Computed values

PtN2O2 (space group #166) (+2.4% uniaxial strain along [1-100]) was studied in vdW-DF-cx, where its volume equals 13 Å³/atom. Within r²SCAN, MgHgTeSe (space group #8) is found to have a volume of 31 Å³/atom. Er2Rh3Si (space group #166) was studied in r²SCAN, where its volume equals 17 Å³/atom. CaPtGa6 (space group #123) was studied in GGA-PBEsol, where its volume equals 19 Å³/atom. Within GGA-PBEsol, LiBaSrO6I (space group #146) is found to have a volume of 13 Å³/atom. Within r²SCAN, TlAg5F6 (space group #12) is found to have a volume of 15 Å³/atom. FeB-type zirconium monogermanide was studied in PET-MAD-S 1.6 (machine-learned potential), where its volume equals 19 Å³/atom. Sc6BiAs2Se3 (space group C2/m) was studied in r²SCAN, where its volume equals 22 Å³/atom. Within r²SCAN+rVV10, BaNpO4 (space group #57) is found to have a volume of 16 Å³/atom. Within HSE, farringtonite Mg3(PO4)2 (space group P21/c) is found to have a volume of 12 Å³/atom. Experiment gives it a volume of 12.24 Å³/atom (296 K, diffraction). Mg2Zn2InNS4 (space group Pca21) was studied in r²SCAN, where its volume equals 20 Å³/atom. ZrSi2CGe2 (space group #44) (-1.5% biaxial strain in the (100) plane) was studied in GGA-PBEsol, where its volume equals 18 Å³/atom. AuIrS2 (space group #166) (-1% uniaxial strain along [0001]) was studied in HSE, where its volume equals 19 Å³/atom. Within r²SCAN, SbSiTe3 (space group #148) is found to have a volume of 34 Å³/atom. WTaNbRu3 (space group #99) was studied in r²SCAN, where its volume equals 16 Å³/atom. Within r²SCAN, YSeS (space group #139) is found to have a volume of 21 Å³/atom. Within r²SCAN, VRh6Ga5 (space group #65) is found to have a volume of 14 Å³/atom. Rb2Ce2S5 (space group Cmce) was studied in r²SCAN+rVV10, where its volume equals 26 Å³/atom. Within rVV10, BTe (space group #166) is found to have a volume of 21 Å³/atom. Within PET-OMat-S (machine-learned potential), V2CrMn3 (space group #166) is found to have a volume of 12 Å³/atom. Cu2CdSnSSe3 (space group Cm) was studied in r²SCAN+rVV10, where its volume equals 23 Å³/atom. Within r²SCAN+rVV10, Sc7BBr12 (space group R-3) is found to have a volume of 25 Å³/atom. Rb3U2HfTe6 (space group #12) was studied in r²SCAN+rVV10, where its volume equals 36 Å³/atom. Within HSE06+D3, C5H4F2OS2 (space group #15) (+0.5% biaxial strain in the (100) plane) is found to have a volume of 13 Å³/atom. Within BLYP, NiPtBr6 (space group #148) (remark: not the ground state) is found to have a volume of 28 Å³/atom. Within r²SCAN+rVV10, RbAgThS3 (space group Cmcm) is found to have a volume of 27 Å³/atom. Ca2PdAs2 (space group #12) was studied in r²SCAN, where its volume equals 22 Å³/atom. CeNi (space group #63) was studied in MACE-MPA-0 (machine-learned potential) (remark: doubtful: it relaxed to a cell whose proportions differ from the given one's by over 8%), where its volume equals 20 Å³/atom. Within r²SCAN+rVV10, C15H12N2O2 (space group #9) is found to have a volume of 10 Å³/atom. Within r²SCAN, HfNb2RuN4 (space group #156) is found to have a volume of 11 Å³/atom. CaIr2In2 (space group #139) (started as Fmmm) was studied in r²SCAN, where its volume equals 22 Å³/atom. Ca3Y2UAs6 (space group C2/m) was studied in r²SCAN+rVV10, where its volume equals 25 Å³/atom.